According to r2SCAN+rVV10, Na₂CdSe₂ (Cmc2₁, orthorhombic) has a rate of energy dissipation of a hot electron by POP scattering of 1.218 eV/ps, a polar optical phonon (POP) emission time τ_em for hot electrons of 12.4 fs, a hot-electron mass of 0.210 m₀, a hot-hole energy loss rate via polar optical phonon emission of 3.541 eV/ps, a polar LO-phonon emission time τ_em of hot holes of 4.2 fs and a m* of hot holes of 1.378 m₀.
According to DFT (PBEsol), CaAl₂S₄ (I4̄, tetragonal) has a softest optical mode frequency at q = 0 (negative if unstable) of 113.7 cm-1, an orientationally averaged electronic relative permittivity ε_r,∞ of 5.071, a long-wavelength refractive index n_∞ averaged over polarisation directions of 2.252 and a birefringence n_∥ − n_⊥ relative to the optic axis of -0.075.
According to HSE06+D3, Ba5O4(OH)2 (P-3m1) has a calculated E_g^dir of 3.58 eV, a ρ of 5.45 g/cm3 and an energy relative to competing phases of 46 meV atom⁻¹.
According to PBEsol+D3(BJ), KSe₃Br (R3m, rhombohedral) (remark: doubtful) has an effective mass of electrons of 1.11 m₀.
At the HSEsol level, BaIn₂Te₄ (I422, tetragonal) shows a calculated E_g^dir of 1.92 eV, a ρ of 5.70 g/cm3 and an energy relative to competing phases of 14 meV atom⁻¹.
According to r2SCAN+rVV10, Eu(OH)₂I (P2₁/m, monoclinic) has a ρ of 5.84 g/cm3, an energy relative to competing phases of -34 meV atom⁻¹, a cohesive energy E_c of 4.21 eV per atom and a DOS(E_F) of 0.75 per eV per atom.
According to SevenNet-l3i5 (machine-learned potential), Co₃Ni₃Sn₄TeS₃ (Cm, monoclinic) has a formation energy per atom of -0.32 eV per atom.
At the DFT (r2SCAN) level, YZnSb (P6₃/mmc, hexagonal) shows a formation energy per atom of -0.60 eV per atom.
At the HSEsol level, K2GeP2 (Ibam) shows a calculated E_g^dir of 2.13 eV, a ρ of 2.56 g/cm3 and an energy relative to competing phases of -34 meV atom⁻¹.
According to DFT (r2SCAN), wurtzite SiGe (P63mc) (+1.2% biaxial strain in the (0001) plane) has a cell length a of 3.950 Å, a cell length c of 6.433 Å, a ρ of 3.848 g/cm3, a mean distance to the closest neighbouring atom of 2.416 Å, a shortest Ge–neighbor distance in the first coordination shell of 2.416 Å and a longest Ge bond length in the first coordination shell of 2.417 Å.
At the rev-vdW-DF2 level, a 2D sheet of alpha-GeSe (number of layers: 1) (remark: doubtful) shows an energy of cleavage of 0.46 J m-2.
According to hybrid DFT (HSE06), LiBF₄ (I4₁/a, tetragonal) has a formation energy per atom of -3.08 eV per atom. In experiments on LiBF4 (P3121), the formation enthalpy is -1838.4 kJ/mol (298 K).
According to a test of r2SCAN's magnetic order (no splitting calculated), gamma-MnO(OH) has a mean AM spin splitting at the HSE06 level of 0.000 eV.
At the HSE06@PBE level, BeZnS₂ (P3m1, trigonal) ((0001)-plane biaxial strain: +3%) shows a calculated lowest direct band-gap energy E_dir of 4.406 eV.
At the r2SCAN+U level, double perovskite Ca₂CrSbO₆ shows a formation energy per atom of -2.64 eV per atom.
According to vdW-DF-cx, TlAgSe (Pnma, orthorhombic) has an atomic volume of 23.7 Å³/atom. In experiments on it, the volume is 25.11 Å³/atom (diffraction).
According to DFT (PBEsol), Cu₃TaSe₄ (P4̄3m, cubic) (in the unit cell of Cu₃VSe₄) (remark: without LO-TO splitting) has a highest optical phonon frequency at Γ of 283 cm-1.
At the AM05 level, CuAg₃Br₄ (P4̄3m, cubic) shows a polycrystalline longitudinal elastic wave velocity v_l of 2.760 km s⁻¹, a transverse wave speed c_T in a polycrystalline solid of 0.881 km s⁻¹ and a Debye temperature from elastic constants of 98.19 K.
At the DFT (PBE) level, akimotoite (MgSiO3) (R-3) (at 3 GPa) shows an atomic volume of 8.9 Å³/atom. In experiments on MgSiO3 (R-3) at ambient pressure, the volume is 8.75 Å³/atom (diffraction).
According to WC, a (001)-oriented AlTaO₄ surface (C2/m, monoclinic) (12.4-Å-thick slab) has a calculated electronic band gap of 3.82 eV.
According to DFT (LDA), AlB2-type YB₂ (uniaxial [112̄0] strain of +2%, laterally clamped) has a softest optical mode frequency at q = 0 (negative if unstable) of 354.3 cm-1.
According to LDA+SOC, Y₃SeS₂ (Immm, orthorhombic) has an electronic density of states near the Fermi level (within about 0.4 eV) of 0.441 states/eV per atom.
According to DFT (r2SCAN), L10 CoPt has an atomic volume of 13.3 Å³/atom. Experiment gives it a volume of 13.34 Å³/atom (diffraction).
According to DFT (r2SCAN), LaVGe3 (P63/mmc) has a largest atom-resolved magnetic moment of 1.59 μ_B, a μ_0M of 0.00 T, a spin polarization ratio at the Fermi energy (absolute value) of 0.0 % and an energy change from FM to the most stable non-FM ordering of -140 meV per magnetic atom.